Computed values

When monoclinic CoNi₂Cu₃Al₆ (space group Pm, No. 6) (ε_biax = +1.5% in the (001) plane) is calculated with DFT (PBEsol), the volume is 12.4 Å³/atom.
We ran r²SCANh on tetragonal LiHgPO₄ (space group P4̄2₁m, No. 113) and found that its volume is 12.2 Å³/atom. Experiment gives it a volume of 12.14 Å³/atom (293 K, diffraction).
When monoclinic Ag₈Ga₂Al (space group C2/m, No. 12) is calculated with r2SCAN meta-GGA, the C_abs/V of a small sphere in water (400–700 nm) is 18 μm²/μm³ and the C_abs/V of a small sphere in water (700–1350 nm) is 2.3 μm²/μm³.
We ran r2SCAN meta-GGA on tetragonal Co₆AlSi (space group P4/mmm, No. 123) and found that its zz component of the Al electric-field-gradient tensor in its principal axis system is -0.15 ×10²¹ V/m², its η of the EFG at Al is 0.00, its absolute value of eQV_zz/h at the aluminum nucleus is 0.544 MHz, its highest nuclear quadrupole resonance frequency of aluminum is 0.163 MHz, its zz component of the Si electric-field-gradient tensor in its principal axis system is 0.23 ×10²¹ V/m² and its η of the EFG at Si is 0.00.
We ran r2SCAN meta-GGA on orthorhombic YCoGe(001) (space group Pnma, No. 62) (Y-terminated, with Ge beneath) and found that its surface relaxation Δz of the outer Y atoms (relative to the slab center, outward positive) is -0.42 angstrom.
We ran rVV10 on PbCl4 (space group I-42m) and found that its volume is 29.7 Å³/atom. As measured, PbCl4 (C2/c) has a volume of 30.40 Å³/atom (150 K, diffraction).
When holes in CaAl2Ge2 (space group P-3m1) is calculated with r²SCAN+SOC (remark: The undoped crystal's own electrons and holes change the coefficient by 10 μV/K or more up to 10²⁰ per cm³ at 300 K, up to 10²⁰ at 600 K and up to 10²⁰ at 900 K, and the second set's often at heavier doping and lower temperature too. Those values, of which some even have their sign reversed, hang on the overlap, and on giving electrons and holes the same relaxation time. r2SCAN can close a real gap. HSE06 gives these bands no gap), the Seebeck coefficient at 600 K and a carrier concentration of 1e+18 cm⁻³ is -64 uV/K, the Seebeck coefficient at 600 K and a carrier concentration of 1e+19 cm⁻³ is -62 uV/K, the Seebeck coefficient at 600 K and a carrier concentration of 1e+20 cm⁻³ is -28 uV/K and the Seebeck coefficient at 600 K and a carrier concentration of 1e+21 cm⁻³ is 51 uV/K.
When monoclinic HfTiSe₄ (space group P2/m, No. 10) is calculated with r²SCAN+rVV10, the closest Ti–Se contact distance is 2.58 angstrom and the closest Hf–Se contact distance is 2.65 angstrom.
We ran r²SCAN+rVV10 on triclinic C₁₁H₆AgNO₄ (space group P1̄, No. 2) and found that its band-gap shift per unit pressure is -90.5 meV/GPa, its calculated band gap volume deformation potential is 1.61 eV, its calculated direct-gap volume deformation potential a_V is 0.74 eV and its bulk modulus (K) is 17.7 GPa.
We ran PET-MAD-S 1.6 (machine-learned potential) on Ga substituting for In (6-fold site) in Ba2In2O5 (space group Ima2) (1 in 8) and found that its ΔE_sub is -0.17 eV.
We ran r2SCAN meta-GGA on cubic Hf₂CoCu (space group Fm3̄m, No. 225) and found that its per-atom electron population of the occupied Hf(5d) states is 3.2, its Hf 5d-band center vs. E_F (occupied states) is -2.48 eV, its per-atom electron population of the occupied Co(3d) states is 7.7, its Co 3d-band center vs. E_F (occupied states) is -2.56 eV, its per-atom electron population of the occupied Cu(3d) states is 9.6 and its Cu 3d-band center vs. E_F (occupied states) is -3.69 eV.
We ran PBE0 on tetragonal Na₂MnSnS₄ (space group I4̄, No. 82) (ε_biax = +3% in the (001) plane) and found that its calculated band gap is 3.61 eV. In experiments on unstrained NaSn0.5Mn0.5S2 (alloy, trigonal, R-3m), the band gap is 0.7 eV.